Computed values

With HSE06, we obtain for Nd2O3 (space group Cmc21) (remark: 4f levels left out) a calculated minimum direct band gap of 4.50 eV. In experiments on Nd2O3 (Ia-3), the optical gap is 4.8 eV (give or take 0.1, at an unstated temperature, by spectroscopic ellipsometry, on an epitaxial film). Calculations on Ca2SbI (space group I41/amd) with rev-vdW-DF2 yield a V/N of 33.5 Å^3/atom. Calculations on ScMg2 (space group P-3m1) with r²SCAN yield a calculated band-gap energy of 0.00 eV. Calculations on CrPtSb (space group P213) (no spin) with r²SCAN yield a crystal density of 10.95 g cm⁻³, an atomisation energy per atom of 3.54 eV per atom and an electronic DOS g(E$_{F}$) of 2.18 per eV per atom. With PBE, we obtain for Bi1 Cl6 Cu1 Rb2 (space group #164) (remark: doubtful) a hole effective mass m$_{h}$* harmonically averaged over directions of 4.508 m_0. With r²SCAN+rVV10, we obtain for tetragonal MnFeAs (space group P4/nmm) a maximum local magnetic moment of 3.91 Bohr magnetons, a saturation magnetization of 0.00 T, an absolute DOS spin polarization at E$_{F}$ of 0.0 % and an energy gain of the FM state over the most stable alternative spin configuration of -107 meV per magnetic atom. Measurements on it find an ordered moment of 3.6 μB (Cu2Sb type, for Mn, M(II) site, mainly Mn). With HSE06@PBE, we obtain for antifluorite Na$_{2}$Se (under biaxial strain of -1% in the (110) plane) a calculated band-gap energy of 2.95 eV. Calculations on Al1 N3 Sc2 (space group #139) (+1.5% [001] uniaxial strain) with PBE0 yield a calculated lowest direct bandgap of 2.206 eV. With r²SCAN, we obtain for Pd2Cu2H (space group P4/mmm) a formation energy from the elements of -0.09 eV per atom. Calculations on PbFCl-type BaHCl (window: 120 400) with PBEsol yield a Raman shift of the strongest line from 120 to 400 cm⁻¹ of 152 cm^-1, a Raman scattering efficiency of the strongest peak in the 120–400 cm⁻¹ range of 76.8 10⁻⁹ per cm and steradian, a total Raman dS/dΩ (non-LO modes, 120–400 cm⁻¹) of 122.5 10⁻⁹ per cm and steradian, an integrated intensity of the strongest Raman peak between 120 and 400 cm⁻¹ relative to the total above 50 cm⁻¹ (LO modes excluded) of 13 % and a highest Γ-point phonon frequency without LO–TO splitting of 889 cm^-1. Calculations on C1 F1 Na3 O3 (space group #167) with r²SCAN yield a net spin moment of 0.00 Bohr magnetons per atom. Calculations on B2 CoAl (space group #221) with r²SCAN yield a near-Fermi-level density of states (DOS, window half-width ≈ 0.2 eV) of 0.344 states/eV per atom, a ħω_p (directional average) of 3.815 eV and a ρ$_{0λ}$ averaged over transport directions of 19.51 10⁻¹⁶ Ω m². With PET-OMat-S+D3(BJ) (machine-learned potential), we obtain for a free-standing 2D crystal of As1 I3 (space group #162) (2-layer) a cleavage energy of 0.21 J m-2. With r²SCAN, we obtain for TcRh2H2 (space group I4/mmm) a V/N of 9.2 Å^3/atom. Calculations on S1 Sn1 (space group #31) with HSE06+D3 yield a V/N of 24.7 Å^3/atom. As measured, S1 Sn1 (Pnma) has a volume of 24.31 Å³/atom (diffraction). With PET-MAD corrected by r²SCAN, we obtain for LiCu2Al (space group Fm-3m) a volumetric latent heat ρL_f (with ρ of the cold crystal) of 1.37 kJ/cm³. Calculations on Cd1 Ge1 Na2 S4 (space group #7) with PBE yield a crystal density of 2.85 g cm⁻³, a decomposition energy (negative if stable) of 5 meV per atom and an atomisation energy per atom of 3.16 eV per atom. Calculations on F4 K1 Pd4 (space group #65) with r²SCAN yield a calculated band-gap energy of 0.00 eV. Calculations on Cd1 K1 Sb1 (space group #62) with r²SCAN+rVV10 yield a V/N of 29.7 Å^3/atom. Calculations on Mg1 Pt2 Sn2 Zn1 (space group #115) with PBEsol yield a net spin moment of 0.00 Bohr magnetons per atom. With HSE06, we obtain for F4 S4 Sb2 Si1 (space group #5) a calculated band-gap energy of 2.04 eV. Calculations on a sheet of BN (space group Fmm2) (3 layers) with rev-vdW-DF2 yield a cleavage energy of 0.37 J m-2. Calculations on chalcopyrite CuInTe$_{2}$ (under 3 GPa pressure) with PBEsol yield a V/N of 28.1 Å^3/atom. Experimentally, CuInTe2 (I-42d) at ambient pressure has a volume of 29.33 Å³/atom (diffraction). Calculations on Cs2Pb2Cl3IBr2 (space group Pmm2) with r²SCAN+SOC (remark: doubtful: it includes the strain energy of another functional's geometry) yield a mixing enthalpy with respect to Pmmm Cs$_{2}$Pb$_{2}$Cl$_{3}$Br$_{3}$ and Pmmm Cs$_{2}$Pb$_{2}$Cl$_{3}$I$_{3}$ of 7.863 meV per atom. Calculations on Li2 N2 Zr1 (space group #164) (under biaxial strain of +1.6% in the (0001) plane) with PBEsol on HSE06 bands + SOC yield a 300 K electron mobility averaged over x, y and z of 25.47 cm² V⁻¹ s⁻¹, a μ$_{n}$ (∥ strain plane, avg., 300 K) of 36.37 cm² V⁻¹ s⁻¹, a one-third of the trace of the hole mobility tensor at room temperature of 72.92 cm² V⁻¹ s⁻¹, an average hole mobility in the strained plane at room temperature of 97.08 cm² V⁻¹ s⁻¹ and a hole mobility μ$_{h}$ normal to the plane of strain at room temperature of 24.60 cm² V⁻¹ s⁻¹. With AM05+SOC, we obtain for In1 Na1 (space group #227) a V/N of 24.8 Å^3/atom. Experiment gives it a volume of 24.63 Å³/atom (diffraction). With r²SCAN+U, we obtain for Be6Al2O9 (space group Cm) a V/N of 8.1 Å^3/atom. With LDA, we obtain for NaCl-type BaTe (under biaxial strain of +2% in the (110) plane) a hole effective mass m$_{h}$* harmonically averaged over directions of 0.357 m_0, a strain energy of 6.131 meV per atom and a mean biaxial stress (tension positive) of 1.204 GPa. Calculations on Al3 La1 (space group #221) with r²SCAN yield a formation energy from the elements of -0.29 eV per atom. In experiments on Al3 La1 (P63/mmc), the formation enthalpy is -176 kJ/mol (powder, direct calorimetry). With PBEsol, we obtain for Au (space group Fm-3m) a near-Fermi-level density of states (DOS, window half-width ≈ 0.2 eV) of 0.285 states/eV per atom, a Fermi velocity averaged over the Fermi surface of 13.34 10⁵ m/s, a shear modulus (VRH average) of 23.66 GPa, a VRH-averaged elastic modulus E of 67.92 GPa, an elastic stiffness c11 of 192.6 GPa and an elastic stiffness c12 of 166.1 GPa. As measured, Au (Fm-3m) has a shear modulus of 27.8 GPa (298 K), a Young's modulus of 80 GPa, a C11 of 186 GPa (fcc) and a C12 of 163 GPa (fcc, 298 K). With spin-polarised G₀W₀@HSE06, we obtain for LiNbO3-type MnTiO$_{3}$ (start: HSE06) an onset of empty d states above E$_{C}$ in HSE06-based G0W0 of 0.00 eV. With r²SCAN+D4, we obtain for Bi1 Sb1 Se2 Te1 (space group #160) a crystal density of 6.77 g cm⁻³ and a decomposition energy (negative if stable) of 48 meV per atom.